Computed values

RhTi₂V₃ (space group R-3m), lattice fixed to that of Hf₂V₃Rh by DFT-HSE06 -> calculated energy gap 0.00 eV
chalcopyrite As₂BeSn (space group I-42d) by derived from HSE06 and from an estimate of the branch point (r²SCAN+rVV10) -> shifted branch-point energy relative to the valence band maximum 0.23 eV
Na₄O₁₂Si₃Zr₂ (space group R-3c) by DFT-r2SCAN -> modulus of hydrostatic compression 96.3 GPa
C₄H₄ILiO₅ (space group P2₁/c) by r²SCAN+rVV10 shifted to the HSE06 gap -> index of refraction at 589 nm along a principal axis tilted 30° from a 1.63, refractive index at 589 nm at 12° to the c axis 1.83, n (E ∥ b, λ = 589 nm) 1.93
Cs₂NiTe₂ (space group Immm) by r²SCAN with spin–orbit coupling -> valence-band spin-splitting energy 0.00 meV, coefficient α of the SOC-induced valence-band spin splitting 0.00 eV Å, conduction-band spin splitting 0.00 meV, spin-splitting coefficient α for conduction electrons 0.00 eV Å
CO₃Sr (space group R3m), uniaxial [0001] strain of +1.5% by SCAN -> mean atomic volume 12.8 Å3/atom; vs experimental value: unstrained CO3Sr (Pnma): volume = 12.84 Å³/atom (diffraction)
Ge₃Sc₄SiTi₄ (space group I4mm) by DFT-PBEsol -> mean atomic volume 17.9 Å3/atom
Zn2SeTe (space group P3m1), at 0.5 GPa by DFT-r2SCAN -> lowest Γ-point phonon frequency excluding acoustic modes (imaginary reported as negative) 28.79 cm-1
Bi2Ge3S3Te3 (space group R3m) by r²SCAN+rVV10 -> DOS near EF (about ±0.4 eV) 0.240 states/eV per atom
Ge₅Si₂Sn (space group P3m1) by DFT-r2SCAN (remark: metallic, and in good metals electrons carry most of the heat; the lattice part leaves out scattering by electrons, so may be too high) -> lowest Γ-point phonon frequency excluding acoustic modes (imaginary reported as negative) 45.91 cm-1, average lattice thermal conductivity at 300 K 29.24 W/m-K, in-plane (⊥ c) lattice thermal conductivity at 300 K 34.78 W/m-K, κL along the c axis at 300 K 18.16 W/m-K, direction-averaged lattice contribution to the thermal conductivity at 300 K with every element isotopically pure 32.55 W/m-K
GeHgO₆Te (space group P312) by r²SCAN shifted to the HSE06 gap -> calculated energy difference ΔE (absorption onset minus band gap) 1.10 eV, direct optical absorption onset E_onset at 10 μm⁻¹ 4.33 eV, direct contribution to the absorption coefficient at 589 nm 0.00 per μm, ideal solar cell efficiency η (thickness L = 0.5 μm, direct absorption) 1.2 %
Al₂Cu₄Ni (space group R-3m), uniaxial [11-20] strain of +2.4% by WC -> calculated energy gap 0.00 eV
CuNi₃S₈Sn₂ (space group Imm2) by DFT-r2SCAN -> shortest Ni–S distance 2.26 Å, shortest Cu–S distance 2.28 Å, shortest Sn–S distance 2.51 Å
HoOs₂Si₂ (space group I4/mmm) by DFT-r2SCAN -> shortest Os–Si distance 2.38 Å, shortest Ho–Os distance 3.17 Å
CdZn3O4 (space group Pmn21), electrons by HSE06 with spin–orbit coupling -> maximum PF/τ at 300 K 1.9 ×10¹⁰ W/(m K² s), maximum PF/τ at 600 K 5.4 ×10¹⁰ W/(m K² s), maximum PF/τ at 900 K 9.7 ×10¹⁰ W/(m K² s)
H₂O₃PTl (space group Pna2₁) by DFT-r2SCAN -> highest thickness-shear piezoelectric coupling K² 1.7 %, largest effective transverse piezoelectric coefficient of a clamped film 0.18 C/m², energy harvesting figure of merit in the optimum orientation 0.5 GPa
Ag₂LiNbSe₄ (space group P-42m) by r²SCAN+rVV10 -> bulk modulus B0 18 GPa
Rb2PtCl6 (space group Fm-3m) by r²SCAN+rVV10 -> K/μ 1.76, compressional wave velocity 2.90 km s⁻¹, transverse sound velocity 1.65 km s⁻¹, Debye sound velocity vD 1.83 km s⁻¹, θD 183 K, κL,min 0.39 W/m-K
O₇P₂Si (space group P6₃/m) by DFT-r2SCAN -> max. EO coefficient rij 0.00 pm/V, (n³r)_max 0.00 pm/V, largest n³r divided by the dielectric constant along the field 0.00 pm/V
Hg₃S₂Se (space group P-4m2) by B3LYP -> calculated energy gap 0.36 eV
amorphous Si58La16Ti15B11 oxide by r²SCAN+rVV10 (remark: a learned potential made the glass; this method failed its lab check; its conductivities tend to be low) -> Allen–Feldman thermal conductivity κAF at T = 100 K 0.364 W/m-K, Allen–Feldman thermal conductivity κAF at T = 150 K 0.487 W/m-K, Allen–Feldman thermal conductivity κAF at T = 200 K 0.573 W/m-K, Allen–Feldman thermal conductivity κAF at T = 250 K 0.636 W/m-K, Allen–Feldman thermal conductivity κAF at T = 400 K 0.750 W/m-K, Allen–Feldman thermal conductivity κAF at T = 500 K 0.792 W/m-K
Ni₆SiZn₅ (space group Immm) by DFT-r2SCAN -> absorption cross section per unit volume of a small sphere in water from 400 to 700 nm 24 μm²/μm³, absorption cross section per unit volume of a small sphere in water from 700 to 1350 nm 5.6 μm²/μm³
Al₂SnY₂ (space group Cmmm) by DFT-r2SCAN -> absorption cross section per unit volume of a small sphere in water from 400 to 700 nm 12 μm²/μm³, absorption cross section per unit volume of a small sphere in water from 700 to 1350 nm 4.0 μm²/μm³
AsGa₅Sc (space group I-4m2) by DFT-r2SCAN -> magnetic moment per atom 0.00 Bohr magnetons per atom
AlCCl₄CuO (space group P-1), uniaxial [100] strain of -0.5% by r²SCAN+D4 -> E_strain 0.037 meV/atom, tension-positive uniaxial stress -0.070 GPa
NiRu₂Sc₃Sn₃ (space group P-62m) by DFT-r2SCAN -> bulk modulus B0 128 GPa
AuCsSe₃ (space group C2/c), p-type carriers by r²SCAN with spin–orbit coupling (remark: The undoped crystal's own electrons and holes change the coefficient by 10 μV/K or more up to 10¹⁸ per cm³ at 900 K, and the second set's often at heavier doping and lower temperature too. Those values hang on the gap, and on giving electrons and holes the same relaxation time. r2SCAN usually makes a gap too narrow. HSE06 gives these bands a gap of 1.71 eV) -> maximum PF/τ at 300 K 7.0 ×10¹⁰ W/(m K² s), maximum PF/τ at 600 K 20 ×10¹⁰ W/(m K² s), maximum PF/τ at 900 K 29 ×10¹⁰ W/(m K² s)
BaHf₄Lu₂S₁₂ (space group P-1) by r²SCAN+rVV10 -> density 5.51 g cm⁻³, signed distance to the hull of all other phases (positive above) 18 meV/atom, E_coh per atom 5.98 eV atom⁻¹
GeNZr₃ (space group Cmcm), (001) face, outermost layer ZrGe, subsurface Zr by DFT-r2SCAN -> vacuum work function 3.75 eV
S₃SbTl₃ (space group R3m), Se dopant on a S site (Se_S), under the most favorable growth conditions for the defect by r²SCAN+rVV10 with HSE06 band edges (remark: further charges may be stable) -> energy of formation for net charge +2 with the electron chemical potential at the VBM 0.04 eV, energy of formation for net charge 0 with the electron chemical potential at the VBM 0.05 eV
CoIn₂ (space group P4/mmm) by DFT-r2SCAN -> λ at the reflectance dip 440 nm, R_min at the reflectivity dip 44 %
Li₂MgS₄Ti (space group I-42m) by MACE-MPA-0 (machine-learned potential) -> elastic tensor component C44 18.89 GPa, Poisson's ratio (Hill) 0.312, longitudinal sound speed in the polycrystalline material 5.288 km s⁻¹, transverse wave speed cT in a polycrystalline solid 2.765 km s⁻¹, elastic Debye temperature θD 329.2 K